First-principles data

r2SCAN+rVV10 predicts that HgTe₂O₅ (P2₁/c) (remark: without LO-TO splitting) has an ω_max(Γ) of 778 1/cm.
PBEsol predicts that KNaB₂O₄ (R32) (remark: without LO-TO splitting) has an ω_max(Γ) of 1539 1/cm.
r2SCAN gives rock-salt ScS (Fm-3m) (remark: without LO-TO splitting) an ω_max(Γ) of 316 1/cm.
MACE-MPA-0 (machine-learned potential) gives Zn₃Ga₂ (R-3m) (remark: without LO-TO splitting) an ω_max(Γ) of 162 1/cm.
r2SCAN+D3(BJ) predicts that AlAs (remark: without LO-TO splitting) has an ω_max(Γ) of 363 1/cm. Measurements on it find a highest zone-centre phonon of 363 cm⁻¹ (zinc blende, Raman).
r2SCAN+rVV10 gives CdAlF₅ (Immm) (remark: without LO-TO splitting) an ω_max(Γ) of 669 1/cm.
r2SCAN+rVV10 predicts that Ba₃CaOCl₆ (P6₃mc) (remark: without LO-TO splitting) has an ω_max(Γ) of 409 1/cm.
EAM (force field) gives B2 MgAg (Pm-3m) (at 15 GPa) (remark: without LO-TO splitting) an ω_max(Γ) of 307 1/cm.